orthorhombic SiSe2 [Ibam], at 2 GPa
functional: r2SCAN+D3(BJ)
volume per atom: 25.0 A^3/atom
lab value: SiSe2 (Ibam) at ambient pressure: volume = 28.28 Å³/atom (diffraction)

Ba3SiO [Pnma]
functional: r2SCAN+rVV10
volume per atom: 30.4 A^3/atom

ZnCdHg6S4Te2Se2 [Cm]
functional: DFT-r2SCAN
volume per atom: 28.2 A^3/atom

YCuOTe [P4/nmm], at 5 GPa
functional: DFT-r2SCAN
volume per atom: 17.6 A^3/atom

chalcopyrite ZnGeAs2
functional: PET-OMAD-S (machine-learned potential)
volume per atom: 22.4 A^3/atom
lab value: volume = 22.40 Å³/atom (diffraction)

Sr2LaZn3 [Cmmm]
functional: DFT-r2SCAN
volume per atom: 28.3 A^3/atom

alpha-Sm2S3 [Pnma], treated as non-magnetic
functional: DFT-HSE06
volume per atom: 22.8 A^3/atom

TaPd [P4/nmm]
functional: DFT-r2SCAN
volume per atom: 16.4 A^3/atom

CaZnV2O7 [C2]
functional: r2SCANh
volume per atom: 13.1 A^3/atom

Mn3Co2IrSi6 [C2/m]
functional: DFT-PBEsol
volume per atom: 10.9 A^3/atom

CaAu2GaGe [I4mm]
functional: PET-OMat-S (machine-learned potential)
volume per atom: 21.2 A^3/atom

Y2Rh3Ge [P63/mmc]
functional: DFT-r2SCAN
volume per atom: 17.6 A^3/atom

ScIrPtSn [I-4m2]
functional: DFT-r2SCAN
volume per atom: 16.9 A^3/atom

Nd3Ni2Ge2 [Pbcm]
functional: DFT-r2SCAN
volume per atom: 21.1 A^3/atom

Ba3Ir2Ga4 [C2/m]
functional: DFT-r2SCAN
volume per atom: 26.2 A^3/atom

LaCoP2 [P4/nmm]
functional: DFT-r2SCAN
volume per atom: 18.1 A^3/atom